DFT results

| formula | symmetry | case | experimental value | functional | remark | result |
|---|---|---|---|---|---|---|
| ScInN2 | R-3m | - | - | PBEsol | - | lowest optical-branch frequency at the BZ center (negative for an imaginary mode) 102.9 cm^-1; average lattice thermal conductivity at room temperature 9.070 W/m-K; κL (⊥ c, 300 K) 10.68 W/m-K; lattice thermal conductivity in the c direction at room temperature 5.850 W/m-K; isotopically pure lattice thermal conductivity κ_pure at room temperature, averaged over x, y and z 9.077 W/m-K; average high-frequency dielectric constant 9.934 |
| TlNiCoS2 | I-4m2 | - | - | r2SCAN | - | ΔEf -0.41 eV per atom |
| Rb4Bi5Se10 | C2/m, monoclinic | - | - | r2SCAN+rVV10 | - | density ρ 5.81 g/cm^3; E_compound − E_competing phases 43 meV atom⁻¹; atomisation energy per atom 3.06 eV per atom; D(EF) 0.72 per eV per atom |
| U2Mo3Ge4 | P21/c, monoclinic | - | - | r2SCAN | - | density ρ 10.81 g/cm^3; atomisation energy per atom 5.14 eV per atom; D(EF) 0.72 per eV per atom |
| InGaSe2 | - | sheet, two layers, turned 180°, Se over Se | - | PBE+D3(BJ) | - | interlayer binding energy Eb of the two sheets 0.194 J/m² |
| LiSbO3 | Pnna | - | - | r2SCAN | - | density ρ 5.42 g/cm^3; E_compound − E_competing phases -51 meV atom⁻¹; atomisation energy per atom 4.38 eV per atom |
| WCl4 | C2/m, monoclinic | - | - | HSE06 | - | calculated lowest direct bandgap 1.23 eV |
| Ca3SbCl3 | Pm-3m, cubic | - | - | HSE06@PBE | - | calculated minimum direct band gap 2.757 eV |
| K3SbS4 | R3c | - | - | r2SCAN | - | ΔEf -1.07 eV per atom |
| Mo3B2 | P4/mbm | - | - | PBEsol with the coupling to phonons | - | Sommerfeld constant γ 9.00 mJ/(mol K²) |
| rocksalt PbTe | - | - | band gap = 0.29 eV (bulk) | PBE | - | calculated band gap 0.78 eV |
| L12 ScPt3 | Pm-3m | +4.5% uniaxial strain along [001], other dimensions held | - | PBEsol | - | lowest optical-branch frequency at the BZ center (negative for an imaginary mode) 105.3 cm^-1; e-ph resistivity at room temperature (I ∥ ab) 19.54 micro-ohm cm; phonon resistivity ρph parallel to c at room temperature 19.87 micro-ohm cm; EPC constant λ 0.348; mean free path of electrons at room temperature 7.301 nm |
| Pb3SnO4 | Pmm2, orthorhombic | 2D form, 1 layer | - | PBE | doubtful | surface ionization potential 4.87 eV |
| tetragonal MnV2O4 | I41/a, tetragonal | - | MnV2O4 (spinel, Fd-3m): saturation moment per atom = 0.293 μB (4 K) | r2SCAN+U | - | largest atomic magnetic moment 4.02 μ_B; μ_0M_s 0.15 T; energy change from FM to the most stable non-FM ordering -27 meV per magnetic atom |
| La2YbRh2 | Cmmm, orthorhombic | - | - | r2SCAN | - | ΔEf -0.62 eV per atom |
| AlB2-type ZrB2 | P6/mmm, hexagonal | +1% biaxial strain in the (10-10) plane | - | optB86b-vdW | - | average DOS within approximately ±0.2 eV of the Fermi level 0.104 states/eV per atom; E(ε) − E(0) 3.584 meV atom⁻¹; half-trace of the in-plane stress tensor (compression negative) 5.698 GPa |
| Ag2SbTe3 | P-3m1, trigonal | - | - | r2SCAN+rVV10, from the optical spectrum | - | intraband plasma energy ħω_p 4.63 eV |
| PdSbSe | P213, cubic | - | - | r2SCAN, from the Fermi surface | - | mean intraband plasma frequency 2.93 eV |
| SrFe2O6 | P-31m, trigonal | - | - | PBE | - | density ρ 4.33 g/cm^3; E_compound − E_competing phases -113 meV atom⁻¹; atomisation energy per atom 4.97 eV per atom |
| Cr2WTa3C6 | P3, trigonal | - | - | SevenNet-0 (machine-learned potential) | - | lowest optical-branch frequency at the BZ center (negative for an imaginary mode) 50.01 cm^-1 |
| GdBiV2O8 | I-4, tetragonal | - | - | r2SCAN | - | rigidity modulus 55 GPa; E 146 GPa |
| rock-salt CaSe | Fm-3m | - | highest zone-centre phonon = 168 cm⁻¹ (single crystal, infrared reflection) | PET-OMat-S (machine-learned potential) | without LO-TO splitting | ω_max(Γ) 169 cm^-1 |
| CsCdP3O9 | Pnma, orthorhombic | - | - | r2SCAN | - | calculated band gap 5.27 eV |
| PbGe3Se4 | R3m, rhombohedral | - | - | vdW-DF3-opt2 | - | cell volume per atom 24.4 Å^3/atom |